Simulation summary

Calculations on CaSnO3 (R-3) with r2SCAN, Reuss's bound at 300 K yield a Reuss bulk modulus KR at 300 K (r2SCAN) of 129.2 GPa. Experiment gives CaSnO3 (Pnma) a bulk modulus of 163 GPa (high-pressure diffraction).